DFT results

[DFT (PBEsol)] MoNi3 (P63/mmc): formation energy = -0.06 eV/atom
[r2SCAN meta-GGA] SrNb2O5 (Cmmm): transverse speed of sound in a polycrystal = 4.109 km/s, elastic Debye temperature = 589.3 K
[r2SCAN+rVV10] a-TeO2–WO3–La2O3 (70 mol% TeO2, 20 mol% WO3, 10 mol% La2O3) (remark: a learned potential made the glass): harmonic heat capacity (100 K) = 0.174 J/(g K), harmonic heat capacity (150 K) = 0.238 J/(g K), harmonic heat capacity (200 K) = 0.285 J/(g K), harmonic heat capacity (250 K) = 0.319 J/(g K), harmonic heat capacity (300 K) = 0.345 J/(g K), harmonic heat capacity (400 K) = 0.379 J/(g K)
[r2SCAN meta-GGA] Ca3Rh2 (R-3): states at the Fermi level = 0.51 per eV per atom
[r2SCAN meta-GGA] KNa2AuO2 (Pnnm) (remark: without LO-TO splitting): highest zone-center phonon = 612 cm-1
[HSEsol] rutile zinc(II) fluoride (remark: of the electrons alone, at long wavelengths): refractive index = 1.53, birefringence = 0.0315 [measured: refractive index 1.497 (rutile, single crystal)]
[HSE06 hybrid DFT] La10Ge3As3 (P31m), neutral H interstitial, 48-atom cell, from the pure elements (remark: doubtful: it includes the strain energy of another functional's geometry): formation energy = -1.06 eV
[MS-PBEl] VPtGe (P21/m): formation energy = -0.53 eV/atom
[DFT (PBEsol)] U3O8 (Cmmm), started as Cmmm: formation energy = -3.14 eV/atom [measured: U3O8 (α, Amm2): formation enthalpy -854.1 kcal/mol (298 K, combustion calorimetry)]
[r2SCAN meta-GGA] ZrPt6In (P4/mmm): bulk modulus = 226 GPa
[r2SCAN meta-GGA] Be4ZrTi (Immm), -0.5% biaxial strain in the (001) plane (remark: without LO-TO splitting): highest zone-center phonon = 635 cm-1
[r2SCAN+rVV10] BaAmCl6 (R-3): electron effective mass = 11.00 m_e
[MACE-MPA-0 (machine-learned potential)] LaGd5IrSe2 (Amm2): lowest optical phonon at the zone centre (negative if imaginary) = 34.02 cm⁻¹
[r2SCAN meta-GGA] Ba2MgGa3Al4 (P-4m2): interband ε2 (3 eV) = 18, interband ε2 (5 eV) = 4.7
[r2SCAN meta-GGA] Ba3GeO5 (R3m) (remark: signs depend on the cell's orientation): second-harmonic coefficient (d33) = -5.36 pm/V, second-harmonic coefficient (d31) = 3.17 pm/V, second-harmonic coefficient (d22) = 1.45 pm/V
[r2SCAN+rVV10 with HSE06 band edges] hexagonal ScB2(10-11) on a tetragonal AlInP2(100) [zincblende (110)] substrate, fit 2 (remark: this method failed a lab check: a barrier's change between two metals on one substrate): electron barrier = 0.829 eV, hole barrier = 1.36 eV
[r2SCAN meta-GGA] Ba3LuIr2O9 (P63/mmc), Ir-193 Moessbauer spectrometry: isomer shift against Ir metal (Ir) = -0.41 mm/s
[r2SCAN meta-GGA] LaPd2Sn2 (C2/m): quadrupole coupling size (Pd) = 45.9 MHz, highest NQR line (Pd) = 12.8 MHz, field gradient Vzz (Sn) = 12.6 ×10²¹ V/m², field gradient's asymmetry (Sn) = 0.14
[BEEF-vdW] Sr2CoB2O6 (C2/m), +3% biaxial strain in (001), no Poisson relaxation (remark: doubtful: the run may have ended in a false, metastable or unconverged electronic or spin state): density of states within about 0.4 eV of the Fermi level = 0.313 states/eV per atom, spin polarisation near the Fermi level = -98.55 %
[r2SCAN+U+rVV10] Cs4MnGe3Br12 (Im-3m): mean Bader basin volume (Cs) = 38.4 Å³, mean Bader basin volume (Mn) = 12.3 Å³, mean Bader basin volume (Ge) = 16.8 Å³, mean Bader basin volume (Br) = 36.5 Å³
[HSE06 hybrid DFT] Sn2TiO4 (P42/mbc), -1.5% uniaxial strain along [110]: calculated smallest direct gap = 1.992 eV [measured: Sn2TiO4 (P42/mbc): optical gap 1.5 eV (roughly, the onset of the photovoltage, at an unstated temperature, by surface photovoltage spectroscopy, on a powder)]
[PBEsol+DMFT] Rb2MgMnF6 (Fm-3m), indium at the magnesium position, substituted fraction x = 1/4: largest lasting moment of a d shell in the paramagnet = 4.925 μB, largest instantaneous moment of a d shell = 4.932 μB
[HSE06 hybrid DFT] SrCa2WN4 (Pbca): volume = 16.7 Å³/atom [measured: volume 16.82 Å³/atom (diffraction)]
[r2SCAN meta-GGA] Ba4TiIr2O10 (Cmc21): magnetic moment = 0.00 μB/atom
[r2SCAN with spin–orbit coupling] BiInS3 (Pnma), electrons: highest power factor over relaxation time (300 K) = 3.4 ×10¹⁰ W/(m K² s), highest power factor over relaxation time (600 K) = 8.2 ×10¹⁰ W/(m K² s), highest power factor over relaxation time (900 K) = 13 ×10¹⁰ W/(m K² s)
[r2SCAN meta-GGA] Y3Pd2Ga4 (C2/m): states at the Fermi level per eV per atom of its element (Y 4d) = 0.39, states at the Fermi level per eV per atom of its element (Pd 4d) = 0.11, states at the Fermi level per eV per atom of its element (Ga 4s) = 0.014, states at the Fermi level per eV per atom of its element (Ga 4p) = 0.23
[r2SCAN meta-GGA] La2CoSi3 (P6/mmm), (0001) face, outermost layer CoSi3, subsurface 2 La: work function = 4.72 eV
[r2SCAN+rVV10] Rb2HgNpCl6 (R-3): sizes of spin moments (with spin-orbit coupling, Np) = 2.73 μB, net spin moment (with spin-orbit coupling) = 2.87 μB per formula unit
[DFT (PBEsol)] CoCuIn (I4mm), under an applied pressure of 12 GPa: volume = 12.8 Å³/atom
[r2SCAN+rVV10] Ba4SrTe5 (R-3m), at 300 K: median free path (heat carriers) = 30 nm, median speed (heat carriers) = 1.6 km/s, median lifetime (heat carriers) = 15 ps
[r2SCAN+U] Mn2ZrSnO6 (R3), 600 K: lattice thermal conductivity (a) = 3.7 W/(m K), lattice thermal conductivity (b) = 3.7 W/(m K), lattice thermal conductivity (c) = 3.4 W/(m K)
[r2SCAN+U] CoFeAm2O6 (P21/c): nearest neighbours (Co–O) = 1.93 Å, nearest neighbours (Fe–O) = 1.99 Å, nearest neighbours (Am–O) = 2.34 Å